First-principles data

* Ba₈As₅Cl(110) surface [I4̄]: r²SCAN+rVV10 (remark: may be polar) surface energy 0.64 J/m2
* TaZnGa₂ [P4/mmm]: r2SCAN unscreened plasma energy of free electrons 6.90 eV, lowest plasmon 15.92 eV, plasmonic quality −ε1/ε2 at 633 nm 0.34, sunlight absorbed by an opaque piece 36 %, daylight through a 10 nm film 33 %, width of hyperbolic range 0.00 eV
* MnSn(PO₄)₂ [P2₁/m], evaluated at temperature T = 600 K: r²SCAN+U frequency below which heat is carried in 100 nm grains (50%) 63 cm-1, frequency below which heat is carried in 100 nm grains (90%) 190 cm-1
* TaTi₃S₄Se₄ [P3m1]: GFN1-xTB (tight binding) (remark: doubtful: it relaxed to a cell whose proportions differ from the given one's by over 8%) lowest optical phonon at the zone centre (negative if imaginary) -33.12 cm⁻¹
* Na₂ZnSbH [P2₁/m]: r²SCAN shifted to the HSE06 gap calculated onset above band gap 0.29 eV, onset of direct absorption at 10 per μm 2.33 eV, direct absorption at 589 nm 0.00 per μm, efficiency of an ideal solar cell 0.5 μm thick by direct absorption 14.1 %
* Ca₂P₂S₆ [R3̄]: r²SCAN+rVV10 gap slope with pressure -51.9 meV/GPa, calculated gap slope with log volume 1.05 eV, calculated least direct gap slope with log volume 0.52 eV, hydrostatic bulk modulus 20.3 GPa
* MgHg6Se5Te2 [R3m], -2.4% biaxial strain in the (0001) plane: vdW-DF-cx volume 30.7 Å³/atom
* RhPt₂Ge₄ [C2/m]: r2SCAN (remark: metallic, and in good metals electrons carry most of the heat) bulk over shear modulus 2.02, longitudinal sound speed 4.61 km/s, transverse sound speed 2.52 km/s, mean sound speed 2.81 km/s, Debye temperature 326 K, minimum lattice thermal conductivity 0.82 W/(m K)
* barylite-2O BaBe₂Si₂O₇, evaluated at temperature T = 600 K: r2SCAN cubic forces at classical thermal displacements percent of harmonic 19, four phonon percent of heat carrying phonons scattering 12, tunnelling percent of conductivity 33
* WPdSi [Pnma]: MACE-MPA-0 (machine-learned potential) (remark: doubtful: it relaxed to a cell whose proportions differ from the given one's by over 8%) bulk modulus 254 GPa
* amorphous Zn₂₃.₂Ga₁₆.₇Hf₃.₉O₅₆.₁: r²SCAN+rVV10 (remark: a learned potential made the glass) harmonic heat capacity (500 K) 0.524 J/(g K), harmonic heat capacity (600 K) 0.539 J/(g K)
* K₆CuSi₂O₈ [P1̄], evaluated at temperature T = 300 K: r2SCAN frequency below which heat is carried in 100 nm grains (50%) 56 cm-1, frequency below which heat is carried in 100 nm grains (90%) 237 cm-1
* KCOF₃ [P2₁/c]: r2SCAN formation energy -2.15 eV/atom
* Fm-3m LaH2(111) on R-3m CuAlO2(01-12): r²SCAN+rVV10 (remark: this method failed a lab check: work of separation) work of separation 1.04 J/m²
* GaAlO₃ [Pna2₁], Cl incorporated on the O sublattice, 4a (0.03, 0.34, 0.06), allowed μi giving the lowest defect ΔHf: r²SCAN with HSE06 band edges (remark: further charges may be stable) formation energy with Fermi level at valence band top (charge +1) -0.93 eV, formation energy with Fermi level at valence band top (charge -1) 9.87 eV
* Li₂CrV₃O₈ [C2/c]: r²SCAN+U shifted to the HSE06 gap refractive index at long wavelengths 2.46, electronic permittivity 6.05, refractive index at 589 nm 1.98, birefringence at long wavelengths 0.607, birefringence at 589 nm 0.364, onset of direct absorption at 1 per μm 1.59 eV
* Hf2ZrIrAu2Al3 [Amm2]: r2SCAN elastic constant (C11) 240 GPa, elastic constant (C12) 124 GPa, elastic constant (C13) 128 GPa, elastic constant (C22) 242 GPa, elastic constant (C23) 103 GPa, elastic constant (C33) 242 GPa
* Mg2ZnSe2S [Cmc21], Li on Mg's site, in the growth that favours it most: r²SCAN with HSE06 band edges (remark: further charges may be stable) formation energy with Fermi level at valence band top (charge +1) 1.91 eV, formation energy with Fermi level at valence band top (charge 0) 0.97 eV, formation energy with Fermi level at valence band top (charge -1) 1.91 eV
* Na₃SmMn₃O₃(AsO₄)₃ [P6₃/m]: r²SCAN+U nearest neighbours (As–O) 1.66 Å, nearest neighbours (Mn–O) 1.89 Å, nearest neighbours (Na–O) 2.28 Å, nearest neighbours (Sm–O) 2.50 Å
* ML phosphorene on a NbC(100) electrode: r²SCAN+rVV10 unrelaxed work of separation 0.985 J/m², spacing 2.908 Å, work function of the contact 3.720 eV, change of vacuum level on adding the sheet 0.523 eV
* TiW [Amm2]: r2SCAN superconducting gap 0.25 meV, gap spread 38 %, London penetration depth 54 nm, coherence length 210 nm, Sommerfeld coefficient with phonon enhancement 6.4 mJ/(K² mol of formula units), states of both spins at Fermi level 0.90 per eV per atom
* ZnIn₂Se₃S [P1]: r²SCAN and r²SCAN+rVV10 refractive indices for light polarised (at θ = 56° from z and φ = −137° from x) 2.536, refractive indices for light polarised (at θ = 35° from z and φ = 57° from x) 2.568, refractive indices for light polarised (at θ = 83° from z and φ = −43° from x) 2.576
* C₈H₂₀Cu₂I₂N₄S₄ [P1̄], at a pressure of 1 GPa: rVV10 volume 11.5 Å³/atom [lab value: C8H20Cu2I2N4S4 (P-1) at ambient pressure: volume 12.75 Å³/atom (296 K, diffraction)]
* Ta₃V₅N₁₀ [Cmcm]: r2SCAN formation energy -1.22 eV/atom
* InGa₂N₃ [Cmc2₁], Ga self-interstitial, equilibrated with the crystal's decomposition phases: r²SCAN with HSE06 band edges formation energy with Fermi level at valence band top (charge +3) 1.58 eV, formation energy with Fermi level at valence band top (charge +1) 4.76 eV, formation energy with Fermi level at valence band top (charge 0) 6.91 eV
* CsCr₂SnO₈ [C2/m]: r2SCAN mean spins with what they induce (Cr) 0.50 μB
* Mg₃V₂Si₄O₁₄ [C2/c]: HSE06 calculated band gap 3.06 eV
* olivine-type Mg₂SiS₄ [Pnma], hole transport: r²SCAN with spin–orbit coupling Seebeck coefficient at 600 K (doping 1e+18 per cm³) 617 μV/K, Seebeck coefficient at 600 K (doping 1e+19 per cm³) 420 μV/K, Seebeck coefficient at 600 K (doping 1e+20 per cm³) 233 μV/K, Seebeck coefficient at 600 K (doping 1e+21 per cm³) 108 μV/K
* marcasite LiO₂: r2SCAN formation energy -0.99 eV/atom
* Pt(001) deposited on GaPO₄(011̄2): r²SCAN+rVV10 with HSE06 band edges electron barrier 2.71 eV
* Ba₂MgRh [R3m]: r²SCAN+rVV10 absorption of a small sphere in water (400 to 700 nm) 25 μm²/μm³, absorption of a small sphere in water (700 to 1350 nm) 7.7 μm²/μm³
* body-centered cubic Ag₃PO₄: r²SCAN+D3 volume 13.4 Å³/atom [lab value: volume 13.68 Å³/atom (diffraction)]